Crystal & Space group & System & Method & Result & lab value \\
\hline
BiAl₄Se₅ & P1, triclinic & - & r²SCAN+rVV10 & net magnetization 0.00 μ_B/atom & - \\
B3 ZnO & - & -1% biaxial strain in the (111) plane & Tersoff (force field) & atomic volume 11.7 A^3/atom & unstrained ZnO (P63mc): volume = 11.90 Å³/atom (293 K, diffraction) \\
Li₂SiO₃ & Cmc2₁, orthorhombic & - & r²SCAN+rVV10 & net magnetization 0.00 μ_B/atom & - \\
InB₃P₄ & I-42m, tetragonal & - & SCAN & hole effective mass (harmonic mean over directions) 0.264 m_e & - \\
NaGaS₂ & I4/mcm, tetragonal & - & r2SCAN meta-GGA & high-frequency dielectric constant 4.84; wavenumber of the softest optical phonon 73 cm⁻¹; highest Γ-point phonon frequency including LO–TO splitting 397 cm⁻¹; in-phase vibration frequency of Na and its periodic replicas 122 cm⁻¹ & - \\
RbAc2CuTeSe3 & Cmcm & - & r2SCAN meta-GGA & net magnetization 0.00 μ_B/atom & - \\
TlBiSe₂ & R-3m, rhombohedral & - & r2SCAN meta-GGA & atomic volume 30.1 A^3/atom & - \\
ScZr & P4/mmm, tetragonal & - & anisotropic Eliashberg theory in r²SCAN & anisotropic Eliashberg Tc (r2SCAN) 5.6 K & - \\